DFT results

intermetallic YHg3 in Pm-3m, no. 221
functional: r2SCAN meta-GGA
volume: 23.9 Å³/atom
lab value: YHg3 (P63/mmc): volume 22.56 Å³/atom (diffraction)

cesium calcium magnesium fluoride (Cs4CaMg3F12) in R-3m, no. 166
functional: r2SCAN meta-GGA
volume: 16.8 Å³/atom
lab value: volume 16.65 Å³/atom (293 K, diffraction)

palladium nickel silicide (PdNiSi2) in P21, no. 4, (001) face, 9.3 Å thick layer
functional: r2SCAN meta-GGA
density of states within about 0.2 eV of the Fermi level: 0.304 states/eV per atom

Cu2SnGeO6 in R3
functional: SevenNet-l3i5+D3(BJ) (machine-learned potential)
lowest optical phonon at the zone centre (negative if imaginary): 97.06 cm⁻¹

intermetallic Sc6Pt2Be in P-62m, no. 189
functional: r2SCAN meta-GGA
density: 6.09 g/cm³
cohesive energy: 4.98 eV/atom
states at Fermi level: 0.581 per eV per atom

KAgTa2O6 in P4/mmm, 1 + 1 superlattice
functional: DFT (PBE)
remark: doubtful
hole mass (harmonic mean over directions): 1.677 m_e

K2Be3As3 in P-62m
functional: r²SCAN+rVV10
net magnetic moment: 0.00 μB/atom

BiSbTe3, nanosheet, bilayer, 180° twist, Te above subsurface Te
functional: HSEsol
remark: doubtful
ionization energy: 5.02 eV

lithium manganese nitride (LiMn3N) in Pm-3m, no. 221
functional: r2SCAN meta-GGA
largest atomic moment: 3.24 μB
magnetisation: 0.00 T
size of the spin polarisation at Fermi level: 0.0 %
lead of parallel spins over the best other order: -38 meV per magnetic atom

half-Heusler ErNiSb in F-43m
functional: r2SCAN meta-GGA
density: 9.39 g/cm³
energy above competing phases: -124 meV/atom

beryllium manganese chloride (BeMnCl4) in I-4, no. 82, double counting: following, kelvin: 1200
functional: PBEsol+DMFT at 1200 K, paramagnetic
paramagnet's gap by DMFT: 6.2 eV
paramagnet's largest lasting local moment along one axis by DMFT: 4.9 μB
largest instantaneous local moment along one axis by DMFT: 4.88 μB

ordered W0.5Mo0.5Cl3 in C2, no. 5
functional: r²SCAN+U+rVV10
volume: 24.2 Å³/atom

yttrium nickel beryllium carbide (YNi2Be2C) in I4/mmm, no. 139
functional: r2SCAN meta-GGA
theoretical band gap: 0.00 eV

intermetallic ScMgHf in P-3m1, no. 164
functional: r2SCAN meta-GGA
volume: 23.4 Å³/atom

O3-NaRhO2
functional: SCAN
theoretical band gap: 1.92 eV
lab value: band gap 1.8 eV (298 K, UV-vis diffuse reflectance)

lithium barium copper silicide (Li2BaCu2Si2) in R-3m, no. 166, wavelength: 633, thickness: 10
functional: r²SCAN, for the best-conducting or the mean polarisation
energy of the lowest plasmon for the best-conducting or the mean polarisation: 2.58 eV

ZnSO4 in I-42m, no. 121
functional: r²SCAN+rVV10
density: 4.09 g/cm³
energy above competing phases: 56 meV/atom
cohesive energy: 4.26 eV/atom
lab value: ZnSO4 (Pnma): cohesive energy 2389 kJ/mol, or 4.1267 eV per atom (enthalpy of atomisation at 298.15 K); ZnSO4 (orthorhombic, Pnma): density 3.8 g/cm³ (298 K)

zinc blende GaP, -0.75% biaxial strain parallel to (001)
functional: r2SCAN meta-GGA
theoretical band gap: 1.83 eV
lab value: unstrained GaP (F-43m): band gap 2.27 eV

ScInN2 in P-4m2
functional: DFT (PBE)
volume: 15.3 Å³/atom

protactinium vanadium sulfide (Pa2VS5) in C2/c, no. 15
functional: r2SCAN meta-GGA
volume: 20.7 Å³/atom

K2Ca(CO3)2 in P-3m1, no. 164
functional: r2SCAN meta-GGA
density: 2.43 g/cm³
energy above competing phases: 30 meV/atom
cohesive energy: 5.42 eV/atom
lab value: K2Ca(CO3)2 (fairchildite, P63/mmc): density 2.45 g/cm³

marcasite-type OsP2 in Pnnm, no. 58
functional: DFT (PBEsol)
shear modulus (Hill average): 164.6 GPa
Young's modulus (Hill average): 398.9 GPa
Poisson's ratio (Hill average): 0.211
longitudinal speed of sound in a polycrystal: 6.858 km/s
transverse speed of sound in a polycrystal: 4.149 km/s

antifluorite Mg2Sn, biaxially strained by +3% in the (001) plane, cell otherwise fixed
functional: PET-MAD-S 1.6 (machine-learned potential)
remark: without LO-TO splitting
highest zone-center phonon frequency: 214 cm-1
lab value: unstrained Mg2Sn (antifluorite, Fm-3m): highest zone-centre phonon 221 cm⁻¹ (ceramic, 300 K, Raman spectroscopy)

CsAsTeO6 in P312, no. 149
functional: r2SCAN meta-GGA
density: 4.75 g/cm³
energy above competing phases: -40 meV/atom
cohesive energy: 3.94 eV/atom